| Formula | Space group | Case | Theory | Average volume per atom [A^3/atom] | experimental value |
|---|---|---|---|---|---|
| MgMn2(PO4)2 | P-1 | - | r²SCAN+U | 12.1 | - |
| MnAlF5 | #71 | biaxially strained by +2.4% in the (100) plane | CHGNet 0.3.0 (machine-learned potential) | 13.2 | unstrained MnAlF5 (Cmcm): volume 12.03 Å³/atom (diffraction) |
| VO2 | #87 | - | r²SCAN+U | 12.0 | VO2 (P21/c): volume 9.84 Å³/atom (diffraction) |
| YInSi2O7 | #5 | - | SevenNet-0+D3(BJ) (machine-learned potential) | 12.6 | - |
| LaYNi2 | #38 | - | r²SCAN | 21.2 | - |
| KCeCoF6 | #163 | - | r²SCAN+U | 17.7 | - |
| Ba6InGaO10 | I-42m | - | CHGNet 0.3.0 (machine-learned potential) | 18.7 | - |
| antifluorite Na2O | - | - | MS2 | 13.8 | volume 14.25 Å³/atom (diffraction) |
| Tl2SbBr5 | #5 | - | r²SCAN+rVV10 | 39.1 | - |
| CoFeTi4S8 | #2 | - | r²SCAN | 16.7 | - |
| CaZn2O3 | #166 | - | r²SCAN | 11.0 | - |
| RhBr3 | #12 | P = 1 GPa | rVV10 | 25.6 | - |